First-principles data

| compound | space group | method | r2SCAN-calculated gap including spin-orbit effects [eV] | lab value |
|---|---|---|---|---|
| NaLiPbF6 | P-31c | r2SCAN + spin-orbit coupling | 4.25 | - |
| Cs3Ca2I2Br5 | I4/mmm | r2SCAN + spin-orbit coupling | 4.57 | - |
| Tl2BaThS4 | P2/m | r2SCAN + spin-orbit coupling | 1.56 | - |
| Rb2ZnTiS4 | Fddd | r2SCAN + spin-orbit coupling | 2.65 | - |
| barite-type PbCrO4 | - | r2SCAN + spin-orbit coupling | 1.98 | PbCrO4 (P21/c): band gap = 2.3 eV |
| CaMg2SnCl8 | P2/m | r2SCAN + spin-orbit coupling | 3.71 | - |
| C13H21NO2 | P-1 | r2SCAN + spin-orbit coupling | 4.50 | - |
| Rb2Mg3Cl8 | C2/m | r2SCAN + spin-orbit coupling | 5.60 | - |
| CsSO3Cl | P21/c | r2SCAN + spin-orbit coupling | 4.99 | - |
| Cs3CuTeS9 | Cmce | r2SCAN + spin-orbit coupling | 1.50 | - |
| InPO4·H2O | P-1 | r2SCAN + spin-orbit coupling | 4.35 | - |
| C2H3Cl3 | P21/c | r2SCAN + spin-orbit coupling | 5.47 | - |
| C12H11Br4NO2 | P21 | r2SCAN + spin-orbit coupling | 3.93 | - |
| Cs10Te4Se | I4/m | r2SCAN + spin-orbit coupling | 2.10 | - |
| MgCuP | P4/nmm | r2SCAN + spin-orbit coupling | 0.42 | - |
| CuGaMo2O8 | C2/c | r2SCAN + spin-orbit coupling | 0.53 | - |
| Cu2Ga2Te3S | C2 | r2SCAN + spin-orbit coupling | 0.73 | - |
| C12H25NO5 | P1 | r2SCAN + spin-orbit coupling | 5.23 | - |
| Y2Br2F | C2/m | r2SCAN + spin-orbit coupling | 0.74 | - |
| Bi2GeSe4 | R-3m | r2SCAN + spin-orbit coupling | 0.21 | - |
| C12H8ClN3OS | P-1 | r2SCAN + spin-orbit coupling | 2.93 | - |
| SrAg2GeS4 | I222 | r2SCAN + spin-orbit coupling | 0.84 | SrAg2GeS4 (tetragonal Ag2BaGeS4 type, I-42m): band gap = 1.73 eV (powder, diffuse reflectance) |
| K2PtIn2O6 | C2/m | r2SCAN + spin-orbit coupling | 2.57 | - |
| FrAu3S2 | P-3m1 | r2SCAN + spin-orbit coupling | 2.08 | - |
| Ge2SeS | P21/m | r2SCAN + spin-orbit coupling | 1.22 | Ge2SeS (alloy, Pnma): band gap = 1.28 eV (optical absorption) |
| C15H10Br2O | P-1 | r2SCAN + spin-orbit coupling | 4.00 | - |
| Ag2Bi2Al2S3Cl8 | P-62c | r2SCAN + spin-orbit coupling | 1.40 | band gap = 2.2 eV (powder, diffuse reflectance) |
| CsNa5Se3 | Cmcm | r2SCAN + spin-orbit coupling | 2.54 | - |
| PbCl2-type BaBrCl | - | r2SCAN + spin-orbit coupling | 4.83 | - |
| Cu2WTe4 | P-42m | r2SCAN + spin-orbit coupling | 0.41 | - |
| C18H20N2NiO4 | P-1 | r2SCAN + spin-orbit coupling | 1.76 | - |
| K6GeBr8 | R-3 | r2SCAN + spin-orbit coupling | 3.92 | - |